Simulation summary

In the lab, CdCr2S4 (Fd-3m) shows an ordered moment of 3 μB (normal cubic spinel, single crystal, for Cr, 2 K, SQUID magnetometry). Within DFT (PBEsol), CdCr2S4 thiospinel is found to have a spin moment of chromium of 2.66 Bohr magnetons.